Calculated properties

## CrGe2LiO6 pyroxene
DFT-HSE06 results
spin magnetic moment μS on the chromium atom: 2.41 μB
observed: ordered moment 2.33 μB (monoclinic pyroxene, low-temperature, powder, for Cr, neutron diffraction)